Calculated properties

formula, space group, case, theory, remark, result, observed
Ti3AuCN, P-3m1, -, r²SCAN, -, states at the Fermi level per eV per atom of its element (Ti 3d) 0.43; states at the Fermi level per eV per atom of its element (Au 5d) 0.093; states at the Fermi level per eV per atom of its element (C 2p) 0.037; states at the Fermi level per eV per atom of its element (N 2p) 0.048, -
Sc2RuLi, Fm-3m, -, GGA-PBEsol, -, formation energy -0.33 eV per atom, -
AgLiCu2Br4, I222, fixed KLiCu2Br4 cell, HSE, -, calculated band gap 2.03 eV, -
Hg3Se2Cl2, I2_13, N_Se, r2SCAN+rVV10 with HSE06 band edges, -, unpaired electrons (charge +3) 2; unpaired electrons (charge +2) 1; unpaired electrons (charge +1) 0.00; unpaired electrons (charge 0) 1; unpaired electrons (charge -1) 0.00, -
MoSbOF9, P21/c, "(001) surface, ending in half a plane of F over half a plane of F and O", r2SCAN+rVV10, -, outer atoms move out from slab middle (F) -0.04 Å, -
Sc4W2In3C3, C2/c, -, r²SCAN, "metallic, and in good metals electrons carry most of the heat", bulk over shear modulus 1.52; longitudinal sound speed 5.52 km/s; transverse sound speed 3.27 km/s; mean sound speed 3.62 km/s; Debye temperature 423 K; minimum lattice thermal conductivity 1.0 W/(m K), -
Sr2Rh5Zn5, Pmmm, -, r²SCAN, -, resistivity times mean free path along worst axis 27.0 ×10⁻¹⁶ Ω m², -
Ba3Y2F12, P4/mbm, -, r²SCAN, -, mean on site force constant (Ba) 95 N/m; mean on site force constant (Y) 303 N/m; mean on site force constant (F) 85 N/m, -
tritin tetroxide (Sn3O4), P2_1/c, +2% uniaxial deformation along [001], HSE12s, -, calculated band gap 2.38 eV, "Sn3O4 (P21/c): band gap = 2.46 eV (powder, nanostructure, UV-vis diffuse reflectance)"
TaCrNi6, Pmm2, -, r²SCAN, -, elastic constant (C11) 392 GPa; elastic constant (C12) 131 GPa; elastic constant (C13) 140 GPa; elastic constant (C22) 361 GPa; elastic constant (C23) 156 GPa; elastic constant (C33) 357 GPa, -
PtRhTe6, R-3, -, r2SCAN+rVV10, -, reflectance (450 nm) 64 %; reflectance (550 nm) 64 %; reflectance (633 nm) 62 %; reflectance (650 nm) 62 %, -
hexagonal BaVS3, P63/mmc, "(10-10) surface, ending in BaS over 2 S", r²SCAN, -, outer atoms move out from slab middle (S) 0.02 Å; outer atoms move out from slab middle (Ba) -0.36 Å, -
Ag2AsPSe4, P1, holes, HSE06 with spin–orbit coupling, -, Seebeck coefficient at 600 K (doping 1e+18 per cm³) 729 μV/K; Seebeck coefficient at 600 K (doping 1e+19 per cm³) 531 μV/K; Seebeck coefficient at 600 K (doping 1e+20 per cm³) 334 μV/K; Seebeck coefficient at 600 K (doping 1e+21 per cm³) 147 μV/K, -
Ca6N3Br2F, P-3m1, -, r2SCAN shifted to the HSE06 gap, -, onset of direct absorption at 1 per μm 3.33 eV; calculated onset above band gap 0.03 eV; onset of direct absorption at 10 per μm 3.67 eV; direct absorption at 589 nm 0.00 per μm; efficiency of an ideal solar cell 0.5 μm thick by direct absorption 2.1 %, -
ZrIn3, I4/mmm, -, r²SCAN, -, resistivity rise at 300 K 0.35 % per K; resistivity at 77 K 2.6 μΩ cm; resistivity of 8nm wire along best of three axes at 300 K 35 μΩ cm; current weighted mean free path at 300 K 14 nm; Drude lifetime at 300 K 17 fs; electronic thermal conductivity by Wiedemann Franz at 300 K 52 W/(m K), -
Sc2Zn2Sn, P4/mbm, -, r²SCAN, -, field gradient Vzz (Sc) -3.98 ×10²¹ V/m²; field gradient's asymmetry (Sc) 0.22; quadrupole coupling size (Sc) 21.2 MHz; highest NQR line (Sc) 4.51 MHz; field gradient Vzz (Zn) -6.07 ×10²¹ V/m²; field gradient's asymmetry (Zn) 0.91, -
SrAgSn3, I4mm, -, r²SCAN, -, mean Bader basin volume (Sr) 22.2 Å³; mean Bader basin volume (Ag) 25.4 Å³; mean Bader basin volume (Sn) 31.0 Å³, -
BiCdInS4, Imma, -, r2SCAN+rVV10, -, calculated least direct gap 1.80 eV; calculated band gap with spin-orbit coupling 0.96 eV, -
CrGeSbO6, P4_2nm, T = 600 K, r2SCAN+U, -, median free path (heat carriers) 46 nm; median speed (heat carriers) 4.2 km/s; median lifetime (heat carriers) 8.8 ps, -
Sr4Ca3Pt2, C2/m, -, r²SCAN, -, energy above hull 67 meV/atom; cohesive energy 3.25 eV/atom; density 4.25 g/cm³; formation energy with spin-orbit coupling -0.465 eV/atom, -
CdFe2Br8, C2/m, -, HSE, -, sizes of the largest moments within atomic spheres (Fe) 3.90 μB; sizes of the largest moments within atomic spheres (Br) 0.18 μB, -
Ge2Sb2Te3S2, Cm, -, GGA-PBEsol, -, volume 27.4 Å³ per atom, -
La2ZnO4, Cmce, -, r2SCAN+rVV10, -, calculated band gap 1.84 eV, -
Li5CoSeO2, P4/mmm, -, r²SCAN, -, volume 13.1 Å³ per atom, -
C8H13Br2NO4, P21, -, r2SCAN+rVV10, -, gap slope with pressure -119 meV/GPa; calculated gap slope with log volume 1.38 eV; calculated least direct gap slope with log volume 1.35 eV; hydrostatic bulk modulus 11.6 GPa, -
hexagonal GaN(11-20)/BiOF(001) junction, -, -, r2SCAN+rVV10, -, work of separation 1.53 J/m²; shortest distance across 1.98 Å; interface dipole 0.860 eV, -
BaSrIn, Pnma, -, r²SCAN, -, absorption of a small sphere in water (400 to 700 nm) 29 μm²/μm³; absorption of a small sphere in water (700 to 1350 nm) 6.9 μm²/μm³, -
K2CeMnO4, P2/m, -, r2SCAN+U, -, elastic constant (C46) -5.0 GPa, -
MgZn2MoN4, I-42m, -, r²SCAN, signs depend on the cell's orientation, electrons' part of the Pockels coefficient (r63) 2.54 pm/V; electrons' part of the Pockels coefficient (r41) 2.18 pm/V, -
SrW2O6, C2/m, -, r2SCAN+U, -, density 7.07 g/cm³; energy above competing phases 80 meV/atom, -
Y4ScSe5, I4/m, -, r²SCAN, -, elastic constant (C11) 179 GPa; elastic constant (C12) 50.8 GPa; elastic constant (C13) 23.7 GPa; elastic constant (C33) 205 GPa; elastic constant (C44) 18.6 GPa; elastic constant (C66) 43.7 GPa, -
Mg3Pt2Zn2, C2/m, -, r²SCAN, -, colour CIELAB (L*) 88; colour CIELAB (a*) -6; colour CIELAB (b*) 43; colour CIELAB (C*) 43, -